Simulation summary

[HSE06+D3(BJ)] Bi3AsS3Te3 (space group Pm, monoclinic): calculated minimum vertical band gap = 0.635 eV, directionally averaged hole effective mass (harmonic mean) = 0.161 mₑ
[evGW0@r²SCAN] InLaS2 (space group R-3m, rhombohedral), (0001)-plane biaxial strain: +3%, cell clamped out of plane: calculated minimum vertical band gap = 2.938 eV
[r²SCAN] chalcopyrite ZnGeAs2 (space group I-42d, tetragonal), +1.2% biaxial strain parallel to (001): calculated minimum vertical band gap = 0.463 eV; vs expt.: unstrained ZnGeAs2 (I-42d): band gap 1.15 eV
[LDA] SiO2 (space group P21/c, monoclinic), -3% biaxial strain parallel to (001): calculated minimum vertical band gap = 5.653 eV; vs expt.: unstrained SiO2 (P42/mnm): optical gap 8.75 eV (single crystal, 290 K, optical absorption threshold)
[HSE06] CdLiBN2 (space group I-4m2, tetragonal): calculated minimum vertical band gap = 3.670 eV, directionally averaged hole effective mass (harmonic mean) = 0.851 mₑ, Hill-averaged shear modulus G_H = 21.60 GPa, isotropic Young's modulus in the Voigt–Reuss–Hill (VRH) scheme = 59.59 GPa, C11 = 109.3 GPa, C12 = 54.72 GPa
[evGW0@r²SCAN] ordered Ga0.5Al0.5As (space group P3m1, trigonal): calculated minimum vertical band gap = 1.840 eV
[PBE0] Ba4Bi2S (space group I4/mmm), at 3 GPa: calculated minimum vertical band gap = 1.690 eV
[HSE06] SnPb4SeTe4 (space group C2/m), -1% uniaxial strain along [001]: calculated minimum vertical band gap = 0.793 eV, strain-induced change in total energy = 0.466 meV per atom, longitudinal stress in uniaxial tension (+) or compression (−) = -0.440 GPa